First-principles data

Q: What does r2SCAN+rVV10 give for Na₂LaTmTe₄ [P2/m, no. 10] (remark: 4f levels left out)?
A: The energy above hull is 12 meV/atom, the density is 5.56 g/cm³ and the formation energy with spin-orbit coupling is -1.569 eV/atom.

Task: estimate the r2SCAN+rVV10 result for Tl₃TbBi₂Se₆ [C2/m, no. 12].
Answer: volume 29.3 Å³/atom

Task: estimate the r2SCAN+rVV10 result for a-Hf₀.₅₈Si₀.₂₅Nb₀.₁₇O₂.₀₈₅ (remark: a learned potential made the glass; this method failed its lab check; its conductivities tend to be low).
Answer: Allen-Feldman thermal conductivity at 300 K 0.688 W/(m K) and thermal diffusivity at 300 K 0.307 mm²/s

Task: estimate the PET-OMAD-S (machine-learned potential) result for Au₃BiSe₄ [C2/m, no. 12].
Answer: formation energy -0.08 eV/atom

Task: estimate the DFT (LDA) result for CsLi₂Sb [R-3m, no. 166] (remark: without LO-TO splitting).
Answer: highest zone-center phonon frequency 411 cm-1

As measured, SrCu2SiS4 (P31) at ambient pressure has a smallest direct gap of 3.4 eV (powder, diffuse reflectance).
Task: estimate the DFT-HSE06 result for SrCu₂SiS₄ [P-42c, no. 112] (at 1.5 GPa).
Answer: calculated smallest direct gap 2.057 eV

Task: estimate the DFT-r2SCAN result for YScPt₄In₂ [P-6m2, no. 187].
Answer: nearest neighbours (Pt–Pt) 2.71 Å, nearest neighbours (Pt–In) 2.72 Å, nearest neighbours (Sc–Pt) 2.94 Å and nearest neighbours (Y–Pt) 2.98 Å

Task: estimate the DFT-HSE06 result for an Y atom occupying a Ti lattice site next to an Y atom occupying a Ti lattice site in anatase titanium(IV) oxide.
Answer: binding energy (positive if they attract) (Y_Ti(0) + Y_Ti(0) → Y_Ti–Y_Ti(0)) 0.20 eV, binding energy (positive if they attract) (Y_Ti(-1) + Y_Ti(0) → Y_Ti–Y_Ti(-1)) 0.05 eV and binding energy (positive if they attract) (Y_Ti(-1) + Y_Ti(-1) → Y_Ti–Y_Ti(-2)) -0.11 eV

Q: What does r2SCAN shifted to the HSE06 gap give for Y5O4F7 [C2]?
A: The refractive index at 589 nm (perpendicular to the ab plane) is 1.72, the refractive index at 589 nm (along b) is 1.75 and the refractive index at 589 nm (along a) is 1.75.

Task: estimate the DFT-PBEsol result for Ga₃NPAs [P3m1, no. 156].
Answer: elastic constant C33 198.2 GPa, elastic constant C44 44.08 GPa, Drude plasma energy (mean over directions) 1.533 eV, Drude plasma energy (in the basal plane) 1.696 eV, Drude plasma energy (along c) 1.139 eV and resistivity times mean free path, ρλ (mean over directions) 95.54 10⁻¹⁶ Ω m²

Q: What does PET-OMat-S (machine-learned potential) give for In₄Ga₂As₃Sb₃ [P3m1, no. 156] (+1% uniaxial strain along [1-100])?
A: The volume is 31.3 Å³/atom.

Task: estimate the DFT-r2SCAN result for Cd3SeS2 [Cmc21].
Answer: bulk modulus 57 GPa

Q: What does DFT-r2SCAN give for ErMn₂Si₂ [I4/mmm, no. 139]?
A: The largest spin moment within a sphere without 4f moments is 2.35 μB.

Q: What does r2SCAN and HSE06 give for CuS₂O₇ [P-1, no. 2]?
A: The static dielectric constant is 5.2.

Q: What does r2SCAN+rVV10 give for LiTl3Se2 [C2/m]?
A: The electrons per atom (filled shells, Tl 6s) is 1.7, the band centre from the valence band top (filled shells, Tl 6s) is -4.72 eV, the electrons per atom (filled shells, Tl 6p) is 1.1, the electrons per atom (filled shells, Se 4p) is 4.7 and the band centre from the valence band top (filled shells, Se 4p) is -1.83 eV.

Q: What does r2SCAN+rVV10 give for demicheleite-(I) (bismuth thioiodide)?
A: The gap slope with pressure is -49.9 meV/GPa, the calculated gap slope with log volume is 1.03 eV, the calculated least direct gap slope with log volume is 1.03 eV and the hydrostatic bulk modulus is 20.7 GPa.